{"formula": "zinc germanium nitride", "sg": "R-3m, rhombohedral", "xc": "PBEsol", "remark": "doubtful", "mean electronic dielectric constant ε∞": 8.636, "isotropically averaged refractive index n(λ → ∞)": 2.939, "measured": "ZnGeN2 (alloy, P63mc): refractive index = 2.35 (film, at 632.8 nm, rutile prism coupling)"}
{"formula": "AlB2N2P", "sg": "I-4m2, tetragonal", "xc": "PBEsol", "remark": "doubtful", "mean electronic dielectric constant ε∞": 7.335, "isotropically averaged refractive index n(λ → ∞)": 2.708}
{"formula": "t-hafnium oxide", "xc": "PBE", "mean electronic dielectric constant ε∞": 5.024, "isotropically averaged refractive index n(λ → ∞)": 2.241, "extraordinary minus ordinary refractive index": -0.119, "measured": "HfO2 (phase not stated): electronic permittivity = 4 (from refractive index squared), refractive index = 2.08 (at 600 nm, 298 K)"}
{"formula": "layered lithium cobalt oxide", "xc": "PBEsol", "remark": "doubtful", "mean electronic dielectric constant ε∞": 8.864, "isotropically averaged refractive index n(λ → ∞)": 2.977}